DFT results

With PBE, we obtain for LaInGe (lanthanum indium germanide) [#194] a mean atomic volume of 27 A^3/atom.
With r2SCAN+rVV10, we obtain for CsAu2P (cesium gold phosphide) [#129] a mean atomic volume of 28 A^3/atom.
Calculations on GaVO4 (gallium vanadium oxide) [#63] (spin-restricted) with r2SCAN yield a mean atomic volume of 11 A^3/atom.
Measurements on unstrained BP (F-43m) find a volume of 11.77 Å³/atom (diffraction). Calculations on wurtzite BP (under biaxial strain of -1.2% in the (11-20) plane) with rSCAN yield a mean atomic volume of 11 A^3/atom.
Calculations on MgAu6Sb (magnesium gold antimonide) [#123] with r2SCAN+rVV10 yield a mean atomic volume of 18 A^3/atom.
Calculations on MgTlPS4 [#12] with r2SCAN+rVV10 yield a mean atomic volume of 24 A^3/atom.
Experimentally, YGa2 (P6/mmm) has a volume of 21.10 Å³/atom (diffraction). With LAK, we obtain for YGa2 [P6/mmm] a mean atomic volume of 22 A^3/atom.
Measurements on Li2O2 (P63/mmc) find a volume of 8.37 Å³/atom (diffraction). With r2SCAN, we obtain for Li2O2 (lithium oxide) [#58] a mean atomic volume of 9 A^3/atom.
With r2SCAN+D4, we obtain for H5IO3 [#5] a mean atomic volume of 13 A^3/atom.
With r2SCAN, we obtain for Na4SnS4 (sodium tin sulfide) [#114] a mean atomic volume of 24 A^3/atom.
Calculations on LaBiV2O8 (lanthanum bismuth vanadium oxide) [#119] with r2SCAN+rVV10 yield a mean atomic volume of 15 A^3/atom.
Calculations on In3SbTe2 [#164] with r2SCAN+rVV10 yield a mean atomic volume of 29 A^3/atom.
Experiment gives ThAs (Fm-3m) a volume of 26.62 Å³/atom (diffraction). Calculations on B1 ThAs with r2SCAN yield a mean atomic volume of 27 A^3/atom.
Experimentally, GaAs (F-43m) at ambient pressure has a volume of 22.59 Å³/atom (diffraction). With PBE, we obtain for GaAs (gallium arsenide) (pressurized to 6 GPa) a mean atomic volume of 22 A^3/atom.
With r2SCAN, we obtain for IrBiAs (iridium bismuth arsenide) [#14] a mean atomic volume of 21 A^3/atom.
Calculations on ReC (rhenium carbide) [#187] with PBE yield a mean atomic volume of 10 A^3/atom.
Calculations on Zn3HfTaN5 (zinc hafnium tantalum nitride) [#4] with r2SCAN yield a mean atomic volume of 13 A^3/atom.
Calculations on Ca2OsH7 (calcium osmium hydride) [#42] with r2SCAN yield a mean atomic volume of 10 A^3/atom.
With r2SCAN, we obtain for PbCsBr2I [#38] a mean atomic volume of 45 A^3/atom.
With PET-OMAD-S (machine-learned potential), we obtain for WSiC2 [R3m] a mean atomic volume of 11 A^3/atom.
Calculations on CuPt-ordered In0.5Al0.5P with TPSS yield a mean atomic volume of 23 A^3/atom.
Calculations on cubic HfSrO3 with MACE-MPA-0 (machine-learned potential) yield a mean atomic volume of 14 A^3/atom.
Calculations on Fe2PdBr8 (iron palladium bromide) [#12] with r2SCAN+U+rVV10 yield a mean atomic volume of 31 A^3/atom.
With r2SCAN, we obtain for CaCr2Te4 (calcium chromium telluride) [#227] a mean atomic volume of 31 A^3/atom.
With r2SCAN, we obtain for Ge5Si [#119] a mean atomic volume of 22 A^3/atom.
With PBE, we obtain for Y2Ag2Cd intermetallic [#139] a mean atomic volume of 24 A^3/atom.
With r2SCAN, we obtain for ScZr2TcGe2 (scandium zirconium technetium germanide) [#71] a mean atomic volume of 18 A^3/atom.
With HSE06, we obtain for ZrIn2Si3O9 [#176] a mean atomic volume of 15 A^3/atom.
Calculations on Zn2Na2TeO6 [#20] with r2SCAN yield a mean atomic volume of 12 A^3/atom.
With r2SCAN, we obtain for CaEu2H6 (calcium europium hydride) [#174] a mean atomic volume of 13 A^3/atom.
With r2SCAN, we obtain for YbF2 [P-62m] a mean atomic volume of 13 A^3/atom.
With r2SCAN+D4, we obtain for AuAgPS3 [#5] a mean atomic volume of 22 A^3/atom.